Computed values

Q: What does r2SCAN+D3(BJ) give for trigonal SnHfS4 (P-3m1)?
A: The volume is 23 Å³ per atom.

Task: estimate the r²SCAN result for PdNb2O6 (C2/c).
Answer: rms displacement at 298 K (O, a) 0.088 Å, rms displacement at 298 K (O, b) 0.094 Å and rms displacement at 298 K (O, c) 0.078 Å

Q: What does r2SCAN+rVV10 give for monoclinic TiOS (P2_1/m) (remark: elastically unstable)?
A: The elastic constant (C11) is 194 GPa, the elastic constant (C12) is 47.6 GPa, the elastic constant (C13) is 7.6 GPa, the elastic constant (C22) is 209 GPa, the elastic constant (C23) is 8.1 GPa and the elastic constant (C33) is 36.9 GPa.

Q: What does r2SCAN+rVV10 give for P6/mmm YCu5(11-21) on Fm-3m HfN(100)?
A: The work of separation is 2.59 J/m², the shortest distance across is 2.13 Å and the contact potential is 1.79 eV.

Task: estimate the rVV10 result for trigonal vanadium ditelluride (VTe2) (P-3m1).
Answer: net magnetic moment 0.4 μB per atom

Q: What does HSE give for NdRuAsO (P4/nmm)?
A: The undoped Seebeck coefficient with scattering by density of states (300 K) is -1 μV/K, the undoped Seebeck coefficient with scattering by density of states (600 K) is -9 μV/K and the undoped Seebeck coefficient with scattering by density of states (900 K) is -17 μV/K.

Q: What does r²SCAN give for monoclinic PtCu2Er2Ba3O10 (C2/m) (at T = 300 K)?
A: The lattice thermal conductivity within one 100 nm grain (a) is 2.7 W/(m K), the lattice thermal conductivity within one 100 nm grain (b) is 3.0 W/(m K) and the lattice thermal conductivity within one 100 nm grain (c) is 2.6 W/(m K).

Task: estimate the HSE result for the (10-10) facet of strontium fluorapatite (Sr5(PO4)3F) (outermost layer SrO2, subsurface Sr2O, from the bulk band edges).
Answer: surface electron affinity -0.2 eV

Q: What does GGA-PBEsol give for CuGeAsTe (R3m)?
A: The formation energy is 0.0 eV per atom.

Task: estimate the HSE result for monoclinic Sn2Au5Cu5 (P2) (at a pressure of 2.5 GPa).
Answer: volume 16 Å³ per atom

Q: What does r2SCAN+rVV10 give for monoclinic Ni2TaSe2S (P2_1/m)?
A: The permittivity at 633 nm (ε1) is 11 and the permittivity at 633 nm (ε2) is 10.

When unstrained MgWO4 (P2/c) is measured, the refractive index is 1.988 (at 633 nm, least principal value, prism coupler).
Q: What does HSE06+BSE give for wolframite-type MgWO4 (P2/c) (-0.5% uniaxial strain along [010])?
A: The binding energy of the lowest direct exciton is 1.135 eV, the energy of the lowest bright exciton is 4.026 eV and the refractive index at 589 nm with excitons is 2.195.

Q: What does r2SCAN+rVV10 give for a-HfO2–Al2O3–SiO2–ZrO2 (69.7 mol% HfO2, 12.4 mol% Al2O3, 9 mol% SiO2, 9 mol% ZrO2) (remark: a learned potential made the glass)?
A: The harmonic heat capacity (100 K) is 0.130 J/(g K), the harmonic heat capacity (150 K) is 0.199 J/(g K), the harmonic heat capacity (200 K) is 0.256 J/(g K), the harmonic heat capacity (250 K) is 0.300 J/(g K), the harmonic heat capacity (300 K) is 0.333 J/(g K) and the harmonic heat capacity (400 K) is 0.377 J/(g K).

Task: estimate the r²SCAN result for trigonal cesium hexafluorozirconate (Cs2ZrF6) (P-3m1).
Answer: field gradient Vzz (Cs) -1.11 ×10²¹ V/m², field gradient's asymmetry (Cs) 0.00, quadrupole coupling size (Cs) 0.092 MHz, highest NQR line (Cs) 0.020 MHz, field gradient Vzz (Zr) 4.25 ×10²¹ V/m² and field gradient's asymmetry (Zr) 0.00

Q: What does r²SCAN give for tetragonal Sc2Ba3H2O5 (I4/mmm)?
A: The quadrupole coupling size (H) is 0.0057 MHz and the highest NQR line (H) is 0.0043 MHz.

Task: estimate the r2SCAN with HSE06 band edges result for La(Ca) in orthorhombic MgCaGe (Pnma) (remark: further charges may be stable).
Answer: transition level above valence band (+1/0) 0.28 eV and transition level below conduction band (+1/0) 0.01 eV